DFT (r2SCAN) predicts that Cr2GeS4 in Fd-3m has a Cr 3d contribution to N(EF) in states per eV per Cr atom of 0.48, a Ge 4s contribution to N(EF) in states per eV per Ge atom of 0.21, a Ge 4p contribution to N(EF) in states per eV per Ge atom of 0.21 and a S 3p contribution to N(EF) in states per eV per S atom of 0.22.
r2SCAN+rVV10 gives an excess electron self-trapped as a small polaron in BiCa2SrN in P4/mmm (remark: no self-trapped carrier was found) a self-trapping energy EST of 0.00 eV.
LDA (VWN)+SOC predicts that SnCu2Ca in R-3m (on the lattice of CaPd2Sn) has a DOS within ~0.2 eV of EF of 0.244 states/eV per atom.
r2SCAN with HSE06 band edges gives a H interstitial defect (H_i) in BiLaO4 in C2/c (in equilibrium with the phases into which the crystal would decompose) (remark: further charges may be stable) a ΔHf (EF = E_VBM + Eg/2) of -0.49 eV.
DFT (r2SCAN) predicts that Fe2BaSi2N in I4/mmm has a DOS within ~0.2 eV of EF of 0.450 states/eV per atom, a spin polarization near EF of -29.62 % and a max. atomic spin moment ms of 2.218 μB.
r2SCAN+rVV10 gives C6H5CuOS in P212121 an absolute value of the nuclear quadrupole coupling constant of oxygen of 9.16 MHz, a highest NQR transition frequency for O of 2.43 MHz, a principal component of the electric field gradient at the sulfur site of 16.1 ×10²¹ V/m², an EFG asymmetry parameter η at the S site of 0.17, an absolute value of the nuclear quadrupole coupling constant of sulfur of 27.1 MHz and a highest NQR transition frequency for S of 13.6 MHz.
PBE+U predicts that chromium diantimonide in Pnnm has a spin contribution to the Cr magnetic moment of 3.82 μB. Measurements on it find an ordered moment of 1.94 μB (marcasite, for Cr, neutron diffraction).
DFT (r2SCAN) predicts that VHO in F-43m has a magnetization M of 0.67 μB per atom.
DFT (r2SCAN) predicts that InRu4Zr3 in Im-3m has a heat of formation of -0.63 eV/atom.
DFT (r2SCAN) predicts that ZnNa6S4 in P6_3mc (remark: signs depend on the cell's orientation) has a linear EO (Pockels) coefficient r33 of -3.05 pm/V, a linear EO (Pockels) coefficient r13 of 0.90 pm/V and a linear EO (Pockels) coefficient r51 of 0.58 pm/V.
r2SCAN+rVV10 gives Ag2Pt(NH3)4(C2O4)2 in P2_1/c an energy above the ground-state hull of 149 meV per atom, a crystal binding energy relative to isolated atoms of 4.32 eV/atom, a ρ_calc of 3.57 g/cm³ and a formation energy per atom including spin-orbit coupling of -0.661 eV/atom.
DFT (PBEsol) predicts that MgAuPd2 in P4_2/mmc (on the lattice of Pd2AuTl) has a DOS within ~0.4 eV of EF of 0.327 states/eV per atom.
hybrid DFT (HSE06) gives InSrP in P3m1 a theoretical energy band gap of 0.86 eV.
OFR2 gives ScTiFe2 in P4/mmm a DOS within ~0.2 eV of EF of 0.881 states/eV per atom, a ⟨vF⟩ of 3.035 10⁵ m/s, a spin polarization near EF of -32.07 % and a max. atomic spin moment ms of 0.216 μB.
PBEsol + SOC predicts that Al2Au2Th in P4/nmm has a dimensionless electron–phonon coupling (EPC) strength λ of 0.37, a percentage of the electron-phonon coupling constant λ from the three lowest branches of 24 %, a Tc of 0.12 K, a Tc^aniso of 0.14 K, a superconducting transition temperature from the McMillan formula of 0.13 K and a Tc^AD of 0.13 K.
r2SCAN+rVV10 with HSE06 band edges predicts that P21/c SrNb2O6(010) on I-42m Cu2ZnGeS4(110) has a barrier height for holes going from SrNb2O6 to Cu2ZnGeS4 of -2.41 eV and a barrier height for electrons going from Cu2ZnGeS4 to SrNb2O6 of 0.44 eV.